First-principles data

BaLa2PtO5 (No. 127), La 3d level, reference: fcc lanthanum, in space group 225
functional: r²SCAN
initial-state component of the XPS chemical shift: -2.38 eV

triclinic CuWO4 (P-1), Cu 2p core level, reference: copper, in space group 225
functional: r²SCAN
remark: Divalent Cu's line probably comes out about 2 eV too low, so even the shift's sign may be wrong
initial-state component of the XPS chemical shift: -0.71 eV

high-temperature tetragonal La2NiO4, Ni 2p level, reference: NiAl, in space group 221
functional: r²SCAN
initial-state component of the XPS chemical shift: -0.42 eV

rock-salt CrN (No. 225), Cr 2p level, reference: chromium, in space group 229
functional: r²SCAN
initial-state component of the XPS chemical shift: -0.73 eV

PdF4 (Fdd2), Pd 3d core level, reference: palladium, in space group 225
functional: r²SCAN
initial-state component of the XPS chemical shift: 2.18 eV

T′-La2CuO4 (No. 139), Cu 2p level, reference: copper, in space group 225
functional: r²SCAN
remark: Divalent Cu's line probably comes out about 1.5 eV too low, so even the shift's sign may be wrong
initial-state component of the XPS chemical shift: -0.14 eV